Thallium (Tl)'s electron affinity is 0.32 eV. The electron affinity of lead (Pb) is 0.36 eV. Tables give the electron affinity of bismuth (Bi) as 0.94 eV. The electron affinity of astatine (At) is 2.42 eV. Radon (Rn) has no positive electron affinity: its atomic anion is unbound. Thorium (Th) has an electron affinity of 0.61 eV. The measured electron affinity of uranium (U) is 0.31 eV.